Calculated properties

B1 KF; GW (G₀W₀@PBE); calculated E_g (direct): 9.849 eV [measured: band gap 10.8 eV]
GaPO4 (I-4), +1.5% [110] uniaxial strain, lateral dimensions fixed; vdW-DF3-opt2; calculated E_g (direct): 4.849 eV [measured: unstrained GaPO4 (P3121): band gap 7.1 eV]
layered LiRhO2 (R-3m); HSE06; calculated E_g (direct): 3.421 eV
ordered AlP0.2Sb0.8 (R3m); PBEsol; calculated E_g (direct): 0.249 eV